First-principles data

Crystal	Symmetry	System	Functional	Remark	Result	experimental value
monoclinic Eu2GeS4	#11	-	DFT-r2SCAN	-	hull distance 7 meV atom⁻¹; atomization energy per atom 4.45 eV atom⁻¹; density 4.91 g/cc	density = 4.8 g/cm³ (Sr2GeS4 type, X-ray density)
cubic perovskite CoF3Rb	-	-	BLYP	-	static relative permittivity 9	static permittivity = 6.32 (infrared reflectivity fit)
D0c AlPt3	-	W replacing Pt (WPt) (site 1 of 2), 4.17% W doping	HISS	doubtful	N(E) within ~0.4 eV of E_F 0.347 states/eV per atom	-
tetragonal Ir5ScTi4	#123	-	DFT-r2SCAN	-	formation energy from the elements -1.0 eV atom⁻¹	-
tetragonal BLaRh2Ru	#123	-	MACE-MPA-0 (machine-learned potential)	-	lowest zone-center optical phonon frequency (negative if imaginary) 90.27 1/cm	-
tetragonal CoMgY2	#123	-	DFT-r2SCAN	-	interband ε_2 at 0.5 eV 46; interband ε_2 at 0.75 eV 52; interband ε_2 at 1 eV 28; interband ε_2 at 1.25 eV 22; interband ε_2 at 1.5 eV 17; interband ε_2 at 2 eV 15	-
orthorhombic FeS2	-	conduction electrons	r2SCAN with spin–orbit coupling	The undoped crystal's own electrons and holes change the coefficient by 10 μV/K or more up to 10¹⁸ per cm³ at 900 K, and the second set's often at heavier doping and lower temperature too. Those values hang on the gap, and on giving electrons and holes the same relaxation time. r2SCAN usually makes a gap too narrow. HSE06 gives these bands a gap of 2.23 eV	900 K Seebeck coefficient when doped to 1e+18 carriers per cubic centimeter -790 uV/K; 900 K Seebeck coefficient when doped to 1e+19 carriers per cubic centimeter -674 uV/K; 900 K Seebeck coefficient when doped to 1e+20 carriers per cubic centimeter -476 uV/K; 900 K Seebeck coefficient when doped to 1e+21 carriers per cubic centimeter -279 uV/K	-
Sb2Te2Se on SnS2	-	-	r2SCAN+rVV10 with HSE06 band edges	-	conduction band offset of Sb2Te2Se with respect to SnS2 0.334 eV	-
cubic LaMg2Y	#225	-	DFT-r2SCAN	-	formation energy from the elements -0.1 eV atom⁻¹	-
monoclinic CuO5Ti2	#15	-	r2SCAN+U	-	zz component of the Cu electric-field-gradient tensor in its principal axis system -20.5 ×10²¹ V/m²; asymmetry parameter of the electric field gradient at Cu 0.50; Cu quadrupolar coupling magnitude 109 MHz; position of the highest-frequency peak in the copper NQR spectrum 56.9 MHz; zz component of the Ti electric-field-gradient tensor in its principal axis system 2.31 ×10²¹ V/m²; asymmetry parameter of the electric field gradient at Ti 0.14	-
monoclinic Ac2Cs2PaSe6	#12	-	r2SCAN+rVV10	-	mean atomic volume 40 Å^3/atom	-
orthorhombic Ge2HfN4	#62	-	DFT-r2SCAN	-	density 7.33 g/cc; energy relative to the most stable decomposition products 54 meV atom⁻¹; atomization energy per atom 5.43 eV atom⁻¹	-
rhodium(111)/hafnium oxide (210) (polar orthorhombic hafnia structure) stack	-	-	r2SCAN+rVV10 with HSE06 band edges	-	electron barrier height 3.23 eV	-
Rb3NaMn2Cl8	P-3m1	-	r2SCAN+U+rVV10	-	formation energy from the elements -1.9 eV atom⁻¹	-
rhombohedral Ca2O6PbZr	#146	-	MS-PBEl	-	formation energy from the elements -2.5 eV atom⁻¹	-
monoclinic CdCsNaO2	#12	-	DFT-HSE06	-	lowest zone-center optical phonon frequency (negative if imaginary) 27.04 1/cm	-